Task: give the experimental result for Nb4Ag2O11 (Cc, Z = 4, diffraction).
Answer: unit-cell volume 824.3 Å³, or 12.12 Å³ per atom